DFT results

BiSb3Te3S3 in Cm by r²SCAN+rVV10 -> calculated band gap E_g 0.33 eV
FeB2O4 in P-1, at 300 K by r²SCAN+U -> median phonon group velocity (heat-carrying modes, minimum-κ direction) 2.6 km/s, median heat-carrier lifetime in the least thermally conductive direction 8.0 ps
SrSn3S4 in P21/m, no spin by HSE06+D3 -> calculated smallest direct gap 1.07 eV, crystal density 5.09 g/cm^3
AlInTaHf in P4mm by DFT-HSE06 -> lowest zone-centre optic mode frequency (negative when imaginary) 88.69 cm^-1
YCuSnS3 in Cmcm by DFT-HSE06 -> calculated smallest direct gap 2.37 eV, calculated E_gap with SO coupling 2.01 eV, calculated direct band gap with SOC 2.36 eV
rock-salt AgF in Fm-3m, electrons by r²SCAN with spin–orbit coupling (remark: The undoped crystal's own electrons and holes change the coefficient by 10 μV/K or more up to 10²⁰ per cm³ at 300 K, up to 10²⁰ at 600 K and up to 10²⁰ at 900 K, and the second set's often at heavier doping and lower temperature too. Those values, of which some even have their sign reversed, hang on the overlap, and on giving electrons and holes the same relaxation time. r2SCAN can close a real gap. HSE06 gives these bands a gap of 1.31 eV) -> S (600 K, doping 1e+18 cm⁻³) 21 μV K⁻¹, S (600 K, doping 1e+19 cm⁻³) 17 μV K⁻¹, S (600 K, doping 1e+20 cm⁻³) -16 μV K⁻¹
Ba2Nb5O9 in P4/mmm, Ba 3d core level, reference: barium, in space group 229 by DFT-r2SCAN -> binding energy E_B (E_F = 0) 780.75 eV, BE shift 0.25 eV, initial-state contribution to the core-level shift -1.13 eV, core-hole screening contribution to the binding energy shift 1.39 eV
hexagonal InGdO3 by DFT-r2SCAN -> electron density-of-states effective mass 0.30 mₑ, conduction band effective density of states N_c at 300 K 4.1e+18 cm⁻³, separation between the lowest conduction band and the next one of the same spin 0.86 eV, separation between the spin-up and spin-down conduction band minima 0.03 eV, hole effective mass 3.1 mₑ, density of states effective mass of holes 5.0 mₑ
NbTaLi2O6 in P4mm by DFT-r2SCAN -> C11 287 GPa, C12 85.8 GPa, C13 86.2 GPa, C33 165 GPa, C44 42.9 GPa, C66 133 GPa
CrLuB4 in Pbam by DFT-r2SCAN -> n(Lu 5d) per atom summed over filled states 2.1, Lu 5d-band center vs. E_F (occupied states) -4.39 eV, n(Lu 4f) per atom summed over filled states 14, Lu 4f-band center vs. E_F (occupied states) -4.37 eV, n(Cr 3d) per atom summed over filled states 5.0, Cr 3d-band center vs. E_F (occupied states) -2.70 eV
Al2PtBa in R3m, (11-20) slab, 8.7 Å film by rMS-RPBEl (remark: doubtful) -> DOS near E_F (about ±0.2 eV) 0.558 states/eV per atom
ordered Hf0.2Zr0.8C in I4/mmm by DFT-r2SCAN -> optical dielectric constant (real part, 633 nm) 3.6, ε_2 at 633 nm 15
SnAg2BaTe4 in I222 by DFT-HSE06 -> calculated band gap E_g 0.00 eV
Ga4Ag2Ca in C2/m by DFT-r2SCAN -> electric field gradient (EFG) V_zz at gallium nuclei 3.27 ×10²¹ V/m², EFG asymmetry parameter η at the Ga site 0.49, Ga quadrupolar coupling magnitude 13.5 MHz, highest ν_NQR(Ga) 7.03 MHz
α-PbO2-type MgF2, interstitial F by r²SCAN with HSE06 band edges -> zero-phonon line energy E_ZPL for capture of an electron by the defect with charge 0 6.53 eV, lattice relaxation energy for electron capture by the 0 charge state 2.73 eV, average vibrational quantum for electron capture by a centre of charge 0 56 meV, lower bound on the Huang–Rhys factor S for electron capture in charge state 0 48.9, classical electron capture barrier ΔE_b (initial charge 0) 1.33 eV, peak emission energy E_em for electron capture at charge 0 (if radiative) 3.80 eV
Ag5Pd6As in Immm by DFT-r2SCAN -> electric field gradient (EFG) V_zz at arsenic nuclei 5.96 ×10²¹ V/m², EFG asymmetry parameter η at the As site 0.18, As quadrupolar coupling magnitude 44.8 MHz, highest ν_NQR(As) 22.5 MHz
AlHf2N MAX phase by DFT-HSE06 -> net spin moment 0.00 Bohr magnetons per atom
SnInZnSe4 in Imma by r²SCAN+rVV10 -> ΔE_f -0.57 eV atom⁻¹
WLaN3 in R3c by DFT-r2SCAN -> calculated direct band gap with SOC 1.61 eV; vs experimental value: smallest direct gap 2.2 eV (powder)
AgTiLaN in Cmcm by DFT-PBEsol -> ΔE_f -0.97 eV atom⁻¹
Ni2ScSi2 in I4/mmm by DFT-r2SCAN -> (ρλ)_max (worst transport axis) 11.4 ×10⁻¹⁶ Ω m²
MoGa2CaO6 in C2/c by r²SCAN+U (remark: has imaginary modes; without LO-TO splitting) -> highest phonon wavenumber at q = 0 (without LO–TO splitting) 770 cm^-1
Al3Ru2 in I4/mmm, -1.5% biaxial strain in the (001) plane, other dimensions held by PET-OMAD-S (machine-learned potential) -> total energy per atom referenced to zero strain 8.354 meV atom⁻¹, mean in-plane stress σ_∥ (positive = tensile) -6.893 GPa
CrMgSi2O6 in C2/c by r²SCAN+U -> Néel temperature 32 K, mean-field ordering temperature 165 K, Weiss temperature θ_W -163 K, bandwidth of spin-wave excitations 21 meV, largest spin-wave velocity 7.8 km/s, spin-wave velocity along the slowest direction 2.2 km/s